CoSi (100)/YCuO2 (11-22); r2SCAN+rVV10; shortest film–substrate distance 1.72 Å; interface dipole Δ 1.38 eV
CaFeSiO5 in C2/c; r2SCAN+U; electron density-of-states effective mass 2.2 m_0; NC (300 K) 8.1e+19 per cm³; CB1–CB2 separation within the CBM spin channel 1.55 eV; effective hole mass 5.3 m_0; valence-band density-of-states effective mass 6.2 m_0; effective density of states in the valence band at room temperature 3.9e+20 per cm³
NaPbB5O9 in P21/c; r²SCAN; calculated Eg^dir (with SOC) 4.68 eV
Mg2Pt9Cu in P4/mmm; r²SCAN; imaginary part of the dielectric constant due to interband transitions at 0.5 eV 73; imaginary part of the dielectric constant due to interband transitions at 0.75 eV 56; imaginary part of the dielectric constant due to interband transitions at 1 eV 58; imaginary part of the dielectric constant due to interband transitions at 1.25 eV 37; imaginary part of the dielectric constant due to interband transitions at 1.5 eV 29; imaginary part of the dielectric constant due to interband transitions at 2 eV 20
Nb2BN in Cmcm, (010) surface plane, terminated by N over Nb; r²SCAN; vertical relaxation of surface nitrogen (negative towards the centre of the slab) 0.01 Å
Mn4SiO4(TeO3)Cl2 in P21/m; r2SCAN+U+rVV10; magnetization M 0.00 μB per atom
Pd7PbP2 in I4/mmm; PBEsol; lowest zone-center optical phonon frequency (negative if imaginary) 58.38 1/cm; reflectance at 589 nm 56.37 %; n at 589 nm 2.611; optical extinction coefficient at a wavelength of 589 nm 3.301; n at 193 nm 1.510; optical extinction coefficient at a wavelength of 193 nm 1.592
adamantane (C10H16) in P-421c; r2SCAN+rVV10 shifted to the HSE06 gap; E_onset (direct absorption, α = 1/μm) 7.09 eV; calculated absorption onset energy minus bandgap 0.56 eV; E_onset (direct absorption, α = 10/μm) 8.08 eV; α at 589 nm (direct transitions only) 0.00 per μm; ideal solar cell efficiency for a 0.5 μm thick absorber with direct absorption only 0.0 %
K2TlScCl6 in R3; r²SCAN; r2SCAN Eg w/o SOC 3.75 eV
La4IrO7 in C2/m; r²SCAN; cell volume per atom 15.5 Å3/atom
Nb3P in P42/n; r²SCAN; Nb 4d electron count per atom (filled states) 4.3; EF-referenced center of mass of the occupied Nb 4d partial DOS -2.36 eV; P 3p electron count per atom (filled states) 3.5; EF-referenced center of mass of the occupied P 3p partial DOS -4.97 eV
Y4CoIn in F-43m; r²SCAN; closest Y–Co contact distance 2.78 Å; In–In nearest-neighbor distance 3.17 Å; closest Y–In contact distance 3.23 Å
tetragonal CsPb2Br5; r2SCAN+rVV10; electron density-of-states effective mass 1.0 m_0; NC (300 K) 2.7e+19 per cm³; ΔE to next CB 0.27 eV; effective hole mass 2.2 m_0; valence-band density-of-states effective mass 6.5 m_0; effective density of states in the valence band at room temperature 4.1e+20 per cm³
tungsten diselenide in P-6m2, P = 4 GPa; DD-r2SCANH; calculated minimum direct band gap 2.283 eV [measured: WSe2 (P63/mmc) at ambient pressure: smallest direct gap 1.62 eV (300 K, piezoreflectance)]
B2 VRu in Pm-3m, -3% biaxial strain in the (111) plane; rSCAN; cell volume per atom 13.0 Å3/atom [measured: unstrained VRu (Pm-3m): volume 13.37 Å³/atom (diffraction)]
Sc2FeRh5B2 in P4/mbm, (100) surface plane, terminated by a half-occupied layer of Sc over Rh; r²SCAN; vacuum work function 3.93 eV
Na5Hf2F13 in C2/m, sodium vacancy (VNa), 4i position, fractional coordinates 0.16, 0, 0.43; r2SCAN with HSE06 band edges (remark: further charges may be stable); trap level Et − Ev (0/−1) 2.77 eV; trap depth Ec − Et (0/−1) 6.25 eV
V5W4Zn in P4/mmm; r²SCAN; magnetization M 0.00 μB per atom
Y2Ni4AuAs3 in P-4m2; PBEsol+DMFT; largest screened d-shell local moment in the paramagnetic phase 0.067 μ_B; largest instantaneous d-shell magnetic moment 0.991 μ_B
MgHf5Pd6 in Immm; r²SCAN; energy width ΔE of the hyperbolic window 0.00 eV; average interband dielectric loss factor ε″ over the 800–2500 nm band 40
Rb2LuSi4O10F in P21/m; r²SCAN; b-axis hole effective mass 18 m_0
1L-ZrS3/1L-InSe; r2SCAN+rVV10; binding energy between the layers 13.87 meV/Å²; interlayer distance 3.429 Å; interface dipole Δ -0.001 eV
Sc4GeS3 in I4/mmm; r2SCAN with the coupling to phonons; γ (r2SCAN, with SOC correction if any) 9.12 mJ/(mol K²)
GaN (10-10) covered by ZrOs; r²SCAN; areal energy density of the interface 1.03 J/m^2
Nd2O2Se (0001)/TaVO5 (010); r2SCAN+rVV10; W_sep 1.26 J/m^2; shortest film–substrate distance 1.78 Å; interface dipole Δ -1.82 eV
Tl in P63/mmc; r²SCAN; bulk modulus 32 GPa [measured: bulk modulus 36.6 GPa (isothermal)]
TaNb2Mo in I4/mmm; r²SCAN; elastic shear modulus 45.4 GPa; elastic modulus (E) 127 GPa; lateral contraction ratio ν 0.39; crystallographic density Dx 11.1 g/cc; K 201 GPa; universal elastic anisotropy (AU) 0.84
antimony sulfobromide in P3m1; SG4; calculated minimum direct band gap 1.377 eV [measured: SbSBr (Pnma): band gap 2.2 eV (single crystal, photoconductivity spectrum)]
CdGa4Sb4Se in Imm2; rev-vdW-DF2; cell volume per atom 29.4 Å3/atom
Pnma SnSe(100) on P42/mnm TiO2(100); r2SCAN+rVV10 with HSE06 band edges; valence-band offset (SnSe minus TiO2) 2.87 eV; conduction-band offset (SnSe minus TiO2) 0.475 eV
YIn2N3 in Cmc21; r²SCAN; cell volume per atom 16.4 Å3/atom
V5Se4 in C2/m, at 300 K; r²SCAN (remark: metallic, and in good metals electrons carry most of the heat; the lattice part leaves out scattering by electrons, so may be too high); phonon thermal conductivity along the a axis 5.0 W m-1 K-1; b-direction phonon thermal conductivity kph 11 W m-1 K-1; lattice thermal conductivity along the c axis 5.7 W m-1 K-1